First-principles data

BaLa2PtO5 (space group P4/mbm), (100) surface, ending in La over 2 O by DFT-r2SCAN → shift of the outer La atoms toward the vacuum, relative to the slab midplane -0.20 angstrom
Sr2Au7In2 (space group C2/m) by DFT-r2SCAN → free-carrier plasma energy without interband screening 5.06 eV, smallest eigenvalue of the unscreened plasma frequency tensor 4.07 eV, lowest plasmon energy ħω_pl 8.44 eV, plasmonic figure of merit −ε′/ε″ at 633 nm 0.98, solar-weighted absorptance of an optically thick sample 29 %, fraction of daylight transmitted by a 10-nm-thick film 36 %
CaMgSn (space group Pnma), Cd_Mg, Cd doping level: 25% by DFT-r2SCAN → a-axis lattice constant 7.858 angstrom, b 4.693 angstrom, c-axis length 8.731 angstrom, ⟨dNN⟩ (dopant site, 4-fold coordination) 2.963 angstrom, change in cell volume per atom -0.363 %
Tl(NO3)2 (space group P1) by DFT-r2SCAN → 2p-projected electron count per O site in the occupied bands 4.4, centre of gravity of the occupied O 2p states with respect to the top of the valence band -3.16 eV
Sr3MgFe2O9 (space group P-3m1) by DFT-HSE06 → computed band gap Eg 1.19 eV
CsH2AsO3S (space group Cm) by DFT-r2SCAN → distance between the nearest hydrogen and oxygen atoms 1.01 angstrom, distance between the nearest arsenic and oxygen atoms 1.68 angstrom, distance between the nearest arsenic and sulfur atoms 2.09 angstrom, distance between the nearest cesium and oxygen atoms 3.19 angstrom
Cs2ZnCl2F3 (space group Cmmm) by SevenNet-l3i5 (machine-learned potential) → ΔHf -2.02 eV per atom
CaLaCuTe3 (space group Cmcm) by r²SCAN+rVV10 → abs(CQ) for La 6.49 MHz, position of the highest-frequency peak in the lanthanum NQR spectrum 1.30 MHz, principal component of the electric field gradient at the copper site -0.78 ×10²¹ V/m², EFG asymmetry (Cu) 0.49, abs(CQ) for Cu 4.12 MHz, position of the highest-frequency peak in the copper NQR spectrum 2.14 MHz
Ca2Ni3PtAs4 (space group P-4m2) by DFT-r2SCAN → Im ε_inter at ħω = 3 eV 8.5, Im ε_inter at ħω = 5 eV 7.3
C24H30O18P6Tb2 (space group P-1) by r²SCAN+rVV10 → electron effective mass for density of states calculations 4.2 m_e, effective density of states for electrons at T = 300 K 2.2e+20 per cm³, CB1–CB2 separation 0.05 eV, mh* 5.6 m_e, valence-band density-of-states effective mass 5.3 m_e, effective density of states in the valence band at 300 K 3.1e+20 per cm³
CsAgCuTaTe4 (space group Ama2), temperature: 300 by DFT-HSE06 → lattice thermal conductivity along the c axis at 300 K (BTE, HSE06) 0.35 W/m·K
LaPS (space group Pnma) by PBEsol+D3 (remark: doubtful: it includes the strain energy of another functional's geometry) → ΔHf -1.78 eV per atom
C14H13N5OZn (space group P-1) by r²SCAN+rVV10 shifted to the HSE06 gap → n (λ = 589 nm, E at 10° to a) 1.63, 589 nm refractive index for polarization 14° off the c-axis 2.02, refractive index n for 589 nm light polarised nearly perpendicular to (010) 2.07
Ti2VTeSe4 (space group C2/m) by r²SCAN+rVV10 → largest atomic magnetic moment 2.20 Bohr magnetons, net magnetization 0.03 T, magnitude of the spin polarization at the Fermi level 73 %, E(lowest non-FM order) − E(FM) -25 meV per magnetic atom
Sr2UZrO6 (space group P21/c) by r²SCAN+U → 2p-projected electron count per O site in the occupied bands 5.0, centre of gravity of the occupied O 2p states with respect to the top of the valence band -4.33 eV
Rb2Te3 (space group Pnma) by r²SCAN+rVV10 → electron effective mass for density of states calculations 1.3 m_e, effective density of states for electrons at T = 300 K 3.7e+19 per cm³, CB1–CB2 separation 0.00 eV, mh* 1.4 m_e, valence-band density-of-states effective mass 2.7 m_e, effective density of states in the valence band at 300 K 1.1e+20 per cm³
2H-molybdenum disulphide (space group P63/mmc), N_S–C_S center by DFT-HSE06 → magnetic moment (q = -1) 0 Bohr magnetons
BaTl2 (space group P63/mmc), hole-type charge carriers by HSE06 + SOC → Seebeck coefficient S at T = 300 K and doping concentration 1e+18 cm⁻³ -12 μV K⁻¹, Seebeck coefficient S at T = 300 K and doping concentration 1e+19 cm⁻³ -10 μV K⁻¹, Seebeck coefficient S at T = 300 K and doping concentration 1e+20 cm⁻³ 4 μV K⁻¹, Seebeck coefficient S at T = 300 K and doping concentration 1e+21 cm⁻³ 8 μV K⁻¹
TaNi2Se2S (space group P21/m) by r²SCAN+rVV10 → PDOS(EF) of nickel 3d orbitals per eV per atom of Ni 1.02, PDOS(EF) of tantalum 5d orbitals per eV per atom of Ta 0.39, PDOS(EF) of selenium 4p orbitals per eV per atom of Se 0.32, PDOS(EF) of sulfur 3p orbitals per eV per atom of S 0.46
CdSnGeZnO4 (space group Pm), +4.5% shear strain between [010] and [001] by DFT-r2SCAN (remark: without LO-TO splitting) → highest Γ-point phonon frequency 618 1/cm
TeSeO4 (space group Cc), holes by HSE06 + SOC → Seebeck coefficient S at T = 300 K and doping concentration 1e+18 cm⁻³ 676 μV K⁻¹, Seebeck coefficient S at T = 300 K and doping concentration 1e+19 cm⁻³ 478 μV K⁻¹, Seebeck coefficient S at T = 300 K and doping concentration 1e+20 cm⁻³ 284 μV K⁻¹, Seebeck coefficient S at T = 300 K and doping concentration 1e+21 cm⁻³ 110 μV K⁻¹
Zr2RuPd (space group Fm-3m) by DFT-r2SCAN → ΔHf -0.63 eV per atom
NbVIr2Ge2 (space group Pm) by r²SCAN + SOC → valence-band spin splitting 0.00 meV, linear spin-splitting coefficient for holes 0.05 eV Å, conduction-electron spin splitting 0.00 meV
Sr3Au4Ga2 (space group C2/m) by DFT-r2SCAN → elastic tensor component C44 16.3 GPa, elastic tensor component C55 18.4 GPa, elastic tensor component C66 19.5 GPa, elastic tensor component C15 1.5 GPa, elastic tensor component C25 -7.2 GPa, elastic tensor component C35 -5.3 GPa
NbWNiAl3 (space group R3m) by DFT-r2SCAN → highest Γ-point phonon frequency of the simulation cell 575.0 1/cm, alloy formation enthalpy from the R-3m parent compounds W2NiAl3 and Nb2NiAl3 -26.62 meV/atom
ordered Y3AsTe0.5S1.5 (space group C2/m) by DFT-r2SCAN → principal component of the electric field gradient at the arsenic site 1.45 ×10²¹ V/m², EFG asymmetry (As) 0.47, abs(CQ) for As 10.9 MHz, position of the highest-frequency peak in the arsenic NQR spectrum 5.64 MHz, principal component of the electric field gradient at the tellurium site 3.07 ×10²¹ V/m², EFG asymmetry (Te) 0.33
La2Zn5Al3 (space group C222) by DFT-HSE06 → DOS within ~0.4 eV of EF 0.348 states/eV per atom
CuInGeS4 (space group I-4) by DFT-r2SCAN → Fröhlich α (electrons) 0.461, polaron binding energy E_pol (electron) 15 meV, polaron mass for electrons 0.26 m_e, hole Fröhlich coupling constant 0.950, stabilisation energy of the hole polaron 31 meV, polaron mass for holes 1.2 m_e
Al7AsSb6 (space group R3m) by MS1 (remark: doubtful: it includes the strain energy of another functional's geometry) → ΔHf -0.27 eV per atom
TlCdGaF6 (space group Imma) by DFT-HSE06 → computed direct gap Eg^dir 5.76 eV, computed Eg (with SOC) 5.61 eV, computed smallest same-k valence-to-conduction gap with SOC 5.68 eV
SiGe (space group R-3m), +3% biaxial strain in the (11-20) plane by DFT-PBEsol → lowest zone-centre optic mode frequency (negative when imaginary) 56.39 1/cm
ThOS (thorium oxysulfide) (space group P4/nmm) by DFT-HSE06 → volume 17.6 Å³/atom; vs measured: volume 17.66 Å³/atom (diffraction)